ScCoSi (space group Pnma) by r2SCAN -> E_hull 0.0 meV per atom, E_coh per atom 5.26 eV atom⁻¹, DOS at EF 0.33 per eV per atom, Sommerfeld constant without mass enhancement 2.34 mJ/(mol K²), D_calc 5.04 g cm⁻³
NbZn2Tl (space group P4/mmm) by PBEsol+DMFT -> linear specific heat coefficient γ 2.652 mJ/(mol K²)
WFeB (space group Pnma) by r2SCAN -> E_hull 14 meV per atom, E_coh per atom 6.58 eV atom⁻¹, DOS at EF 0.57 per eV per atom, Sommerfeld constant without mass enhancement 4.02 mJ/(mol K²), D_calc 13.25 g cm⁻³, energy of formation including the spin-orbit interaction -0.289 eV atom⁻¹
Co2RuAl2 (space group C2/m) by PBEsol+DMFT -> linear specific heat coefficient γ 49.935 mJ/(mol K²)
WNbAl10 (space group P312) by PBEsol+DMFT -> linear specific heat coefficient γ 6.04 mJ/(mol K²)
LaCu2GeP (space group P4/nmm) by r2SCAN -> E_hull 0.0 meV per atom, E_coh per atom 4.54 eV atom⁻¹, DOS at EF 0.10 per eV per atom, Sommerfeld constant without mass enhancement 1.20 mJ/(mol K²), D_calc 7.13 g cm⁻³
Sc6IrCu5 (space group Cmmm) by r2SCAN -> E_hull 3 meV per atom, E_coh per atom 4.66 eV atom⁻¹, DOS at EF 0.65 per eV per atom, Sommerfeld constant without mass enhancement 18.5 mJ/(mol K²), D_calc 6.38 g cm⁻³, energy of formation including the spin-orbit interaction -0.426 eV atom⁻¹
Ca2Au5Ga3 (space group P-4m2) by r2SCAN -> E_hull 78 meV per atom, E_coh per atom 3.51 eV atom⁻¹, DOS at EF 0.32 per eV per atom, Sommerfeld constant without mass enhancement 7.7 mJ/(mol K²), D_calc 10.34 g cm⁻³, energy of formation including the spin-orbit interaction -0.538 eV atom⁻¹
Y2CoAl (space group P4/mmm) by PBEsol+DMFT -> linear specific heat coefficient γ 19.640 mJ/(mol K²)
Ta2CrRh (space group P4/mmm) by r2SCAN -> E_hull 66 meV per atom, E_coh per atom 6.46 eV atom⁻¹, DOS at EF 0.73 per eV per atom, Sommerfeld constant without mass enhancement 6.88 mJ/(mol K²), D_calc 14.11 g cm⁻³, energy of formation including the spin-orbit interaction -0.256 eV atom⁻¹
monoclinic triiron tetraselenide (Fe3Se4) (space group C2/m) by r2SCAN+rVV10 -> constant-volume heat capacity at 50 K 62.3 J/(mol K), constant-volume heat capacity at 100 K 123.9 J/(mol K), constant-volume heat capacity at 200 K 158.9 J/(mol K), constant-volume heat capacity at 298 K 167.3 J/(mol K), constant-volume heat capacity at 600 K 172.9 J/(mol K), constant-volume heat capacity at 1000 K 173.6 J/(mol K) [measured: heat capacity 220.1 J/(mol K) (298.15 K, assessed value quoted in a review)]
CaMg6ZnO8 (space group P4/mmm) by r2SCAN -> constant-volume heat capacity at 50 K 16 J/(mol K), constant-volume heat capacity at 100 K 96 J/(mol K), constant-volume heat capacity at 200 K 242 J/(mol K), constant-volume heat capacity at 298 K 310 J/(mol K), constant-volume heat capacity at 600 K 373 J/(mol K), constant-volume heat capacity at 1000 K 389 J/(mol K)
Y6C2SeS3 (space group C2/m) by r2SCAN -> E_hull 25 meV per atom, E_coh per atom 6.04 eV atom⁻¹, DOS at EF 0.27 per eV per atom, Sommerfeld constant without mass enhancement 7.7 mJ/(mol K²), D_calc 5.01 g cm⁻³
LiSrFeF6 (space group P21/c) by r2SCAN+U -> constant-volume heat capacity at 50 K 36.9 J/(mol K), constant-volume heat capacity at 100 K 93.6 J/(mol K), constant-volume heat capacity at 200 K 162.0 J/(mol K), constant-volume heat capacity at 298 K 190.8 J/(mol K), constant-volume heat capacity at 600 K 215.1 J/(mol K), constant-volume heat capacity at 1000 K 220.5 J/(mol K)
Cu3Ag (space group C2/m) by r2SCAN -> E_hull 88 meV per atom, E_coh per atom 3.55 eV atom⁻¹, DOS at EF 0.29 per eV per atom, Sommerfeld constant without mass enhancement 2.76 mJ/(mol K²), D_calc 9.57 g cm⁻³
Zr5Si3 (space group I4/mcm) by r2SCAN -> E_hull 68 meV per atom, E_coh per atom 6.13 eV atom⁻¹, DOS at EF 0.49 per eV per atom, Sommerfeld constant without mass enhancement 9.28 mJ/(mol K²), D_calc 5.91 g cm⁻³ [measured: Zr5Si3 (P63/mcm): Sommerfeld coefficient 23.36 mJ/(mol K²) (low-temperature specific heat), density 5.99 g/cm³]
Mo–W glass (57 at.% Mo and 43 at.% W) by r2SCAN (remark: a learned potential made the glass; some cells are partly ordered) -> electronic density of states at the Fermi energy 0.77 per eV per atom, bare Sommerfeld coefficient 2.2 ×10⁻⁴ k_B/K per atom
Ag6Zn3Al2 (space group R-3m) by r2SCAN -> E_hull 39 meV per atom, E_coh per atom 2.64 eV atom⁻¹, DOS at EF 0.30 per eV per atom, Sommerfeld constant without mass enhancement 7.8 mJ/(mol K²), D_calc 8.41 g cm⁻³
antiperovskite Ti3InN by PET-OMAD-S (machine-learned potential) -> mean linear thermal expansivity at room temperature 9.225 10⁻⁶/K, Grüneisen parameter at room temperature 1.627, Cp(300 K) 109.00 J/(mol K), standard entropy at 298.15 K 131.10 J/(mol K)
PaSbO5 (space group C2/c) by r2SCAN, harmonic -> upper-to-lower edge frequency ratio of the lowest phonon band gap (r2SCAN, 1 if no gap) 1.03, r2SCAN ZPE 66.0 meV per atom, lattice vibrational entropy (r2SCAN, T = 298 K) 140.0 J/(mol K)
K8SrTe6 (space group I-42m) by r2SCAN+rVV10 -> E_hull 17 meV per atom, E_coh per atom 2.89 eV atom⁻¹, DOS at EF 0.26 per eV per atom, Sommerfeld constant without mass enhancement 9.2 mJ/(mol K²), D_calc 3.46 g cm⁻³, energy of formation including the spin-orbit interaction -1.258 eV atom⁻¹
Ta2W2B (space group Cmcm) by a learned potential, harmonic, at constant volume, on a structure that the potential relaxed and DFT didn't -> harmonic vibrational heat capacity at T = 298 K using a machine-learning force field (MLFF) 108.0 J/(mol K)
Sr2MnZn2As2O2 (space group I4/mmm) by r2SCAN -> E_hull 10 meV per atom, E_coh per atom 3.92 eV atom⁻¹, DOS at EF 0.06 per eV per atom, Sommerfeld constant without mass enhancement 1.35 mJ/(mol K²), D_calc 5.67 g cm⁻³
HfTi2N (space group Cmmm) by r2SCAN -> S_vib(50 K) 6.0 J/(mol K), S_vib(100 K) 23.2 J/(mol K), S_vib(200 K) 60.8 J/(mol K), S_vib(298 K) 90.8 J/(mol K), S_vib(600 K) 153.6 J/(mol K), S_vib(1000 K) 202.8 J/(mol K)
LaFeRuGe2 (space group I-4m2) by r2SCAN -> E_hull 51 meV per atom, E_coh per atom 5.09 eV atom⁻¹, DOS at EF 0.50 per eV per atom, Sommerfeld constant without mass enhancement 5.85 mJ/(mol K²), D_calc 7.94 g cm⁻³
CaPtTeO6 (space group P312) by r2SCAN -> constant-volume heat capacity at 50 K 21.6 J/(mol K), constant-volume heat capacity at 100 K 61.2 J/(mol K), constant-volume heat capacity at 200 K 124.2 J/(mol K), constant-volume heat capacity at 298 K 162.9 J/(mol K), constant-volume heat capacity at 600 K 205.2 J/(mol K), constant-volume heat capacity at 1000 K 216.9 J/(mol K)
LaIrSiH (space group P4/nmm) by r2SCAN -> E_hull 0.0 meV per atom, E_coh per atom 5.51 eV atom⁻¹, DOS at EF 0.39 per eV per atom, Sommerfeld constant without mass enhancement 3.72 mJ/(mol K²), D_calc 8.85 g cm⁻³, energy of formation including the spin-orbit interaction -0.990 eV atom⁻¹
Y2Ni2In (space group P4/mbm) by r2SCAN -> E_hull 34 meV per atom, E_coh per atom 4.49 eV atom⁻¹, DOS at EF 0.63 per eV per atom, Sommerfeld constant without mass enhancement 7.35 mJ/(mol K²), D_calc 6.85 g cm⁻³
Sb–Te–S glass (5 at.% Sb, 47 at.% Te and 48 at.% S) by r2SCAN+rVV10 (remark: a learned potential made the glass) -> vibrational entropy at 300 K 5.06 k_B per atom, energy of zero-point motion 27.7 meV per atom
Y4Co (space group Fdd2) by r2SCAN -> E_hull 69 meV per atom, E_coh per atom 4.22 eV atom⁻¹, DOS at EF 0.93 per eV per atom, Sommerfeld constant without mass enhancement 11.00 mJ/(mol K²), D_calc 4.67 g cm⁻³
LiV2Br8 (space group C2/m) by r2SCAN+U+rVV10 -> E_hull 108 meV per atom, DOS at EF 0.29 per eV per atom, Sommerfeld constant without mass enhancement 7.6 mJ/(mol K²), D_calc 3.67 g cm⁻³
Mn3Pd4Ag (space group Pmmm) by r2SCAN -> E_hull 12 meV per atom, E_coh per atom 4.06 eV atom⁻¹, DOS at EF 0.21 per eV per atom, Sommerfeld constant without mass enhancement 3.84 mJ/(mol K²), D_calc 9.60 g cm⁻³